- NiV2Te2O10 (space group P-1): r²SCAN+U B_0 68 GPa
- monoclinic Al4CuNi4Ir (space group Cm): PET-OMat-S (machine-learned potential) B_0 170 GPa
- tetragonal Fe3RhTa4 (space group P4/mmm): r2SCAN B_0 220 GPa
- rhombohedral Sc8CAs3S3 (space group R-3m): r2SCAN B_0 88 GPa
- monoclinic GaCd2AgSe4 (space group Cm): r²SCAN+rVV10 B_0 51 GPa
- monoclinic AgIrBa4 (space group C2/c): r2SCAN B_0 14 GPa
- monoclinic MnNiO2F2 (space group P2/c): r²SCAN+U B_0 155 GPa
- BaLaNiO4 (space group I4mm): r²SCAN+U B_0 133 GPa
- α-beryllium nitride: r2SCAN B_0 227 GPa
- cubic Cs2SiH6 (space group Fm-3m): r2SCAN B_0 17 GPa
- Ca2PtSi3 (space group P6/mmm): r2SCAN B_0 82 GPa
- antiperovskite La3InO (space group Pm-3m): r2SCAN B_0 70 GPa
- Cr2ZrS4 (space group C2/m): r2SCAN B_0 75 GPa
- LaRu2B2 (space group Fddd): HSE06 B_0 184 GPa
- cubic La3S4 (space group I-43d): AM05 B_0 82 GPa [observed: bulk modulus = 71.3 GPa (experimental value quoted in Table 1)]
- orthorhombic Ni2Hf3Si3 (space group Cmcm): r2SCAN B_0 180 GPa
- trigonal Au2PtSb6 (space group P-31m): r²SCAN+rVV10 B_0 90 GPa
- monoclinic In2Ag3Ni (space group P2/m): SevenNet-l3i5 (machine-learned potential) B_0 92 GPa
- W (space group Im-3m): PBEsol, Reuss's bound at 300 K, on the crystal relaxed again in that B_0 319 GPa [observed: bulk modulus = 299 GPa (single crystal, from elastic constants)]
- Sr3Ca4Au4 (space group Immm): r2SCAN B_0 36 GPa
- monoclinic C13H20O2 (space group Cc): r²SCAN+rVV10 B_0 11 GPa
- tetragonal PdNdSb2 (space group P4/nmm): r2SCAN B_0 72 GPa
- NaLi2MoO3F3 (space group R3): CHGNet 0.3.0 (machine-learned potential) B_0 39 GPa
- hexagonal Zr4SiC2Sb (space group P-6m2): r2SCAN B_0 150 GPa
- ScPtAs (space group F-43m): r2SCAN B_0 130 GPa
- rhombohedral Zr5Cs4O12 (space group R-3m): r²SCAN+rVV10 B_0 71 GPa
- trigonal Al2Rh3Mn (space group P-3m1): r2SCAN B_0 202 GPa
- orthorhombic SnSrOTe (space group Pnma): r²SCAN+rVV10 B_0 32 GPa
- tetragonal TcTa4 (space group I4/m): r2SCAN B_0 226 GPa
- orthorhombic Nb3SiC (space group Cmcm): r2SCAN B_0 231 GPa
- tetragonal AgCoY2C (space group P4/mmm): r2SCAN B_0 105 GPa
- PtCo3Al4 (space group P4/mmm): r2SCAN B_0 202 GPa